Computed values

PET-MAD-S 1.6 (machine-learned potential) gives MgPb3S3Se in #160 a cell volume per atom of 25.0 A^3/atom.
r²SCAN+rVV10 predicts that Cs2NpCl4F2 in #12 has a cell volume per atom of 30.1 A^3/atom.
r²SCAN+rVV10 gives C12H4Br4O2 in #14 a cell volume per atom of 14.2 A^3/atom. Experimentally, it has a volume of 14.55 Å³/atom (100 K, diffraction).
PET-OMAD-S (machine-learned potential) predicts that Li2O in Pnma (+1.6% uniaxial strain along [100]) has a cell volume per atom of 7.7 A^3/atom. In experiments on unstrained Li2O (Fm-3m), the volume is 8.23 Å³/atom (diffraction).
r²SCAN+rVV10 predicts that anti-Ruddlesden–Popper Ca4Bi2O has a cell volume per atom of 26.1 A^3/atom.
r²SCAN gives ZnO in Pm-3n a cell volume per atom of 14.5 A^3/atom. When ZnO (P63mc) is measured, the volume is 11.80 Å³/atom (diffraction).
r²SCAN+rVV10 predicts that C6H7NS in #7 has a cell volume per atom of 9.9 A^3/atom. In the lab, C6H7NS (Pc) shows a volume of 10.44 Å³/atom (203 K, diffraction).
r²SCAN predicts that Y4MgS7 in Cm has a cell volume per atom of 22.1 A^3/atom.
PET-OMat-S (machine-learned potential) gives LaMnGe in #129 (+1% strain applied along the [001] axis) a cell volume per atom of 22.0 A^3/atom.
HISS predicts that CuPtNiGa in #129 has a cell volume per atom of 12.7 A^3/atom.
r²SCAN+U predicts that Li3MnV(PO4)3 in #2 has a cell volume per atom of 11.4 A^3/atom.
MS-B86bl gives Cu2In in #63 a cell volume per atom of 14.9 A^3/atom.
r²SCAN+D3(BJ)-ATM gives C18Br6 in #43 a cell volume per atom of 19.5 A^3/atom. In the lab, it shows a volume of 19.28 Å³/atom (150 K, diffraction).
r²SCAN gives LaMg4Co in #51 a cell volume per atom of 22.7 A^3/atom.
vdW-DF3-opt2 gives AsP5 in #8 a cell volume per atom of 20.0 A^3/atom.
r²SCAN+rVV10 predicts that Ba2EuTe3 in #164 has a cell volume per atom of 40.2 A^3/atom.
r²SCAN gives La3Pd4 in #63 a cell volume per atom of 23.8 A^3/atom.
r²SCAN gives ScRu2B3 in Cmcm a cell volume per atom of 10.5 A^3/atom.
r²SCAN predicts that ScHf2Pd4Ge4 in #71 has a cell volume per atom of 16.9 A^3/atom.
r²SCAN predicts that Y5AsSe4 in Immm has a cell volume per atom of 24.0 A^3/atom.
HSEsol predicts that LiCa3Mg5P5S in #156 has a cell volume per atom of 20.7 A^3/atom.
GGA-PBEsol predicts that ordered Rb1.5K0.5ZnPb in #6 has a cell volume per atom of 38.3 A^3/atom.
GGA-PBEsol gives La2Zr2O7 in #227 (+1% biaxial strain parallel to (001)) a cell volume per atom of 14.2 A^3/atom. Experimentally, unstrained La2Zr2O7 (Fd-3m) has a volume of 14.35 Å³/atom (diffraction).
r²SCAN predicts that Sc6Zr2WC8 in #148 has a cell volume per atom of 13.3 A^3/atom.
rVV10 predicts that GaTeH in #1 has a cell volume per atom of 25.7 A^3/atom.
r²SCAN gives MnFeCo in #107 a cell volume per atom of 12.2 A^3/atom.
GGA-PBEsol gives HgInGa4Se8 in #111 a cell volume per atom of 25.7 A^3/atom.
r²SCAN gives BaPb3S4 in #65 a cell volume per atom of 28.2 A^3/atom.
r²SCAN gives LaAl4 in #139 a cell volume per atom of 21.2 A^3/atom.
DFT-LDA predicts that full-Heusler NbFe2Al in Fm-3m (-1% biaxial strain in the (110) plane) has a cell volume per atom of 12.0 A^3/atom.
r²SCAN+rVV10 predicts that FeGa2Al6 in #189 has a cell volume per atom of 15.3 A^3/atom.
r²SCAN predicts that Rb3Sc2CrS6 in #12 has a cell volume per atom of 23.4 A^3/atom.